{"compound": "TiMoAlN", "space_group": "P-6m2", "method": "DFT (PBEsol)", "energy of formation [eV/atom]": -0.8}
{"compound": "SnZnTe2", "space_group": "P3m1", "method": "HSE06+D3(BJ)", "remark": "doubtful: the gap is so narrow that the bands may be inverted", "mean electron mass [m_e]": 0.26}
{"compound": "V5W2Cr", "space_group": "I4/mmm", "system": "at 12 GPa", "method": "DFT (r2SCAN)", "lattice constant a [Å]": 4.205, "lattice constant c [Å]": 11.77, "density [g/cm³]": 10.76, "mean distance to the nearest neighbour [Å]": 2.547, "shortest distance from V to its first shell of neighbours [Å]": 2.531, "longest distance from V to its first shell of neighbours [Å]": 3.069}
{"compound": "MoSeS", "space_group": "P-6m2", "system": "at 300 K", "method": "r2SCAN+rVV10", "median free path (heat carriers) [nm]": 150, "median speed (heat carriers) [km/s]": 3.3, "median lifetime (heat carriers) [ps]": 34}
{"compound": "C40 VSi2", "space_group": "P6222", "system": "+2.25% shear strain between [11-20] and [1-100]", "method": "hybrid DFT (HSE06)", "density of states within about 0.2 eV of the Fermi level [states/eV per atom]": 0.371, "energy relative to the unstrained cell [meV/atom]": 3.452, "shear stress [GPa]": 3.978}
{"compound": "CoZn", "space_group": "Pmma", "method": "DFT (r2SCAN)", "quadrupole coupling size (Zn) [MHz]": 6.29, "highest NQR line (Zn) [MHz]": 1.69}
{"compound": "CsK2AsO4", "space_group": "I-42m", "system": "-0.5% uniaxial strain along [110]", "method": "DFT (PBEsol)", "volume [Å³/atom]": 20}
{"compound": "Co(0001) in contact with IrO2(110)", "method": "r2SCAN+rVV10", "spacing [Å]": 1.29}
{"compound": "PtSnSe", "space_group": "Pca21", "method": "r2SCAN with spin–orbit coupling", "remark": "The undoped crystal's own electrons and holes change the coefficient by 10 μV/K or more up to 10¹⁹ per cm³ at 600 K and up to 10²⁰ at 900 K, and the second set's often at heavier doping and lower temperature too. Those values, of which some even have their sign reversed, hang on the gap, and on giving electrons and holes the same relaxation time. r2SCAN usually makes a gap too narrow. HSE06 gives these bands a gap of 0.67 eV", "undoped conductivity over relaxation time (300 K) [×10¹⁸ per Ω m s]": 0.00044, "undoped conductivity over relaxation time (600 K) [×10¹⁸ per Ω m s]": 0.12, "undoped conductivity over relaxation time (900 K) [×10¹⁸ per Ω m s]": 1.0}
{"compound": "RePCl9", "space_group": "P-1", "method": "r2SCAN+rVV10", "electrons per atom (filled shells, Re 5d)": 5.0, "band centre from the valence band top (filled shells, Re 5d) [eV]": -3.05, "electrons per atom (filled shells, P 3p)": 1.6, "band centre from the valence band top (filled shells, P 3p) [eV]": -8.08, "electrons per atom (filled shells, Cl 3p)": 5.2, "band centre from the valence band top (filled shells, Cl 3p) [eV]": -3.78}
{"compound": "hexagonal ZnIn2S4", "space_group": "P-3m1", "method": "r2SCAN+rVV10", "electrons per atom (filled shells, Zn 3d)": 10, "band centre from the valence band top (filled shells, Zn 3d) [eV]": -6.02, "electrons per atom (filled shells, In 5s)": 0.9, "band centre from the valence band top (filled shells, In 5s) [eV]": -6.86, "electrons per atom (filled shells, In 5p)": 1.5, "electrons per atom (filled shells, S 3p)": 4.8}
{"compound": "ZnV2O4", "space_group": "I41/a", "method": "r2SCAN+U", "mean electron mass [m_e]": 13.00}
{"compound": "Nb13Ru3", "space_group": "Amm2", "method": "DFT (r2SCAN)", "reflectance (450 nm) [%]": 60, "reflectance (550 nm) [%]": 64, "reflectance (633 nm) [%]": 66, "reflectance (650 nm) [%]": 66}
{"compound": "Nb8Ga", "space_group": "Fmmm", "method": "DFT (r2SCAN)", "states at the Fermi level [per eV per atom]": 0.87}
{"compound": "NiRh6Al5", "space_group": "Cmmm", "method": "DFT (r2SCAN)", "elastic constant (C44) [GPa]": 126, "elastic constant (C55) [GPa]": 126, "elastic constant (C66) [GPa]": 94.0}
{"compound": "Cu2ZnGeTeS3(20-1) slab", "space_group": "Cm", "system": "top layer Ge, then 2 S", "method": "DFT (r2SCAN)", "work function [eV]": 5.4}
{"compound": "Li2CeCl6", "space_group": "P-31c", "method": "hybrid DFT (HSE06)", "calculated band gap [eV]": 3.2}
{"compound": "CsNa2CuBr4", "space_group": "Cmcm", "method": "r2SCAN+rVV10", "calculated band gap [eV]": 2.7}
{"compound": "orthorhombic Cu2ZnSiS4", "method": "DFT (r2SCAN)", "gap slope with pressure [meV/GPa]": 57.7, "calculated gap slope with log volume [eV]": -5.00, "calculated least direct gap slope with log volume [eV]": -5.00, "hydrostatic bulk modulus [GPa]": 86.6}
{"compound": "Cu2MgSiSe2S2", "space_group": "Pmn21", "method": "r2SCAN, of the electrons alone, at long wavelengths", "birefringence": 0.134, "refractive index": 2.556}
{"compound": "Ba3SrTe4", "space_group": "Cmmm", "method": "r2SCAN+rVV10 and r2SCAN", "hole Frohlich coupling": 1.99, "hole polaron binding [meV]": 37, "hole polaron mass [m_e]": 0.91, "mean longitudinal polar phonon [meV]": 18}
{"compound": "wurtzite CdSe", "space_group": "P63mc", "method": "AM05", "volume [Å³/atom]": 28, "measured": "volume 28.05 Å³/atom (diffraction)"}
{"compound": "BaGa2Si2O8(11-1) slab", "space_group": "C2/c", "system": "top layer GaSi, then 2 O, from the bulk band edges", "method": "DFT (r2SCAN)", "surface electron affinity [eV]": 2.4}
{"compound": "Pd2Cu5Hg2", "space_group": "Cmmm", "method": "DFT (r2SCAN)", "energy of formation [eV/atom]": -0.1}